Simulation summary

We ran DFT-r2SCAN on AgCu(SeO4)2 [P-1, no. 2] and found that its maximum phonon wavenumber is 903 cm^-1, its average phonon wavenumber is 371 cm^-1, its Debye temperature from the first moment of the phonon density of states is 712 K, its largest phonon DOS gap is 238 cm^-1, its vibrational energy at 0 K is 69.0 meV/atom and its specific heat at constant volume at 298 K is 0.489 J/(g K).
We ran DFT-r2SCAN on Cr4RhPd [F-43m, no. 216] (remark: With all its spins parallel, the crystal lies 30 meV per spin above this order in r2SCAN, which is far less than in the model. So its spins don't follow the model, and none of these values can be relied on) and found that its TCW is -3700 K.
When an Al_{C} center in 24R-SiC (site 3a: 0 0 0.24) is calculated with r2SCAN with HSE06 band edges (remark: further charges may be stable), the transition level ε(+3/+2) measured from the VBM is 0.82 eV, the transition level ε(+3/+2) measured down from the CBM is 1.79 eV, the transition level ε(+2/+1) measured from the VBM is 0.92 eV, the transition level ε(+2/+1) measured down from the CBM is 1.69 eV, the transition level ε(+1/0) measured from the VBM is 1.39 eV and the transition level ε(+1/0) measured down from the CBM is 1.22 eV.
We ran r2SCAN+U+rVV10 on vacancy-ordered double perovskite Cs2WCl6 and found that its V/N is 29.5 Å^3/atom. Experiment gives it a volume of 29.87 Å³/atom (293 K, diffraction).
We ran DFT-HSE06 on N_{O}–Ge_{La} in hexagonal La2O3 [P-3m1, no. 164] (remark: Ge_La–N_O(+6) may not be converged) and found that its magnetic moment (q = +6) is 0 μ_B.
When Pnnm CaCl2(010) on R-3c Al2O3(0001) is calculated with r2SCAN+rVV10, the W_sep is 0.984 J/m^2, the smallest cross-interface atomic separation is 2.19 Å and the interfacial dipole is 1.91 eV.
We ran DFT-HSE06 on Ni5Cu3 [Cmmm, no. 65] (remark: doubtful: it relaxed to a cell whose proportions differ from the given one's by over 8%) and found that its magnetization M is 0.48 μB/atom.
We ran DFT-r2SCAN on Ti6GaSb2 [P-62m, no. 189] and found that its modulus of elasticity in shear is 57.9 GPa, its E is 150 GPa, its Poisson's ratio is 0.29, its D_calc is 6.13 g cm⁻³, its modulus of hydrostatic compression is 117 GPa and its universal anisotropy index (5G_V/GR + KV/KR − 6) is 0.39.
When Sc5TiAu4 [P4/mmm, no. 123] is calculated with DFT-r2SCAN, the average Bader volume per Sc atom is 11.7 Å³, the average Bader volume per Ti atom is 26.2 Å³ and the average Bader volume per Au atom is 28.2 Å³.
We ran r2SCAN+rVV10 on C12H10Br4Hg2N4 [P-1] and found that its hull distance is 279 meV/atom, its cohesive energy is 4.50 eV per atom, its D_calc is 3.56 g cm⁻³ and its heat of formation with spin-orbit effects included is -0.050 eV per atom.
When Ca6Zn2Al [Immm, no. 71] is calculated with DFT-r2SCAN (remark: metallic, and in good metals electrons carry most of the heat), the ratio of bulk to shear moduli (K/G) is 1.82, the longitudinal wave speed cL is 4.52 km s⁻¹, the transverse speed of sound is 2.54 km s⁻¹, the average sound speed v_avg is 2.83 km s⁻¹, the Debye temp. is 268 K and the minimum phonon thermal conductivity is 0.54 W m⁻¹ K⁻¹.
When HgCoPuO6 [P-31c] is calculated with r2SCAN+U, the V/N is 12.6 Å^3/atom.
We ran DFT-HSE06 on Pt3Zn2O8 [C2/m, no. 12] and found that its calculated E_gap is 2.74 eV.
We ran mBEEF on Cu3Si [Pm-3m, no. 221] and found that its electronic density of states near the Fermi level (within about 0.2 eV) is 0.273 states/eV per atom and its mean Fermi speed is 10.22 10⁵ m/s.
When Au2InGaSeTe3 [P1, no. 1] (external pressure of 6 GPa) is calculated with DFT-r2SCAN, the V/N is 26.0 Å^3/atom.
When ZrTaPt4 [C2/m, no. 12] is calculated with DFT-r2SCAN, the σ_abs/V for a small spherical nanoparticle in water at λ = 400–700 nm is 6.6 μm²/μm³ and the σ_abs/V for a small spherical nanoparticle in water at λ = 700–1350 nm is 5.8 μm²/μm³.
We ran DFT-PBEsol on Hf3TaC4 [Cmmm] and found that its frequency of the lowest Γ-point optical mode (negative values denote imaginary frequencies) is 123.0 cm^-1, its λe-ph is 0.358 and its electronic mean free path at T = 300 K is 11.17 nm.
When TlNiP3O9 [R3, no. 146] is calculated with DFT-HSE06, the size of the largest magnetic moment inside any nickel atomic sphere is 1.76 μ_B.
When NbAsSe [Immm] is calculated with PBEsol+DMFT, the long-time d-shell moment in the paramagnet (maximum over sites) is 0.140 μ_B, the largest instantaneous d-shell magnetic moment is 1.690 μ_B and the quasiparticle mass enhancement is 1.089.
When 1L-BiBrTe/1L-PtTeSe is calculated with r2SCAN+rVV10 with HSE06 band edges, the conduction-band edge of BiBrTe above that of PtTeSe is -0.0639 eV.
We ran r2SCAN with spin–orbit coupling on TaNbNi14 [P4/mmm, no. 123] and found that its Nb orbital moment for magnetization along the c axis is -0.002 μ_B and its local orbital moment on Nb for spin quantisation along the a axis is -0.001 μ_B.
We ran r2SCAN+rVV10 on LiPu2Br6 [P-31m, no. 162] and found that its E_f is -1.85 eV per atom.
We ran DFT-r2SCAN on Cs2CdAsH [P21/m, no. 11] and found that its calculated E_gap is 1.72 eV.
When Tl3Mn2PaSe6 [C2/m] is calculated with r2SCAN+rVV10, the highest spin moment in any atom-centred sphere is 4.38 μ_B.
We ran DFT-PBEsol on Ta2W3Ti2 [R-3m, no. 166] and found that its E_f is -0.01 eV per atom.
When MnVTe4 [P2/m, no. 10] is calculated with r2SCAN+rVV10, the saturation magnetization is 0.34 T and the spin polarisation P(EF) is 45 %.
When K2H2P2O6·2H2O [P21/c, no. 14] is calculated with DFT-HSE06, the calculated minimum direct band gap is 6.84 eV and the calculated band gap with SOC is 6.83 eV.
We ran r2SCAN with spin–orbit coupling on valence-band holes in Ca(AsF6)2 [P-4m2, no. 115] (remark: The holes are so heavy that they may hop rather than move in bands, which the calculation assumes) and found that its Seebeck coefficient (1e+18 cm⁻³ doping, 600 K) is 845 uV/K, its Seebeck coefficient (1e+19 cm⁻³ doping, 600 K) is 647 uV/K, its Seebeck coefficient (1e+20 cm⁻³ doping, 600 K) is 448 uV/K and its Seebeck coefficient (1e+21 cm⁻³ doping, 600 K) is 252 uV/K.
When Rb2MnI4 [I4/mmm, no. 139] is calculated with DFT-PBEsol, the V/N is 40.9 Å^3/atom.
When Cs3TaO2S2 [Imm2, no. 44] is calculated with DSH, the calculated E_gap is 5.62 eV.
When a Sn_{Si} center in β-Si3N4 is calculated with DFT-HSE06, the metastable transition level ε(0/−1) measured from the VBM is 5.22 eV, the metastable transition level ε(0/−1) measured down from the CBM is 0.56 eV, the metastable transition level ε(−1/−2) measured from the VBM is 3.34 eV and the metastable transition level ε(−1/−2) measured down from the CBM is 2.44 eV.
When LiBa2CuH6 [Fm-3m, no. 225] is calculated with DFT-r2SCAN, the me* is 0.50 m_e.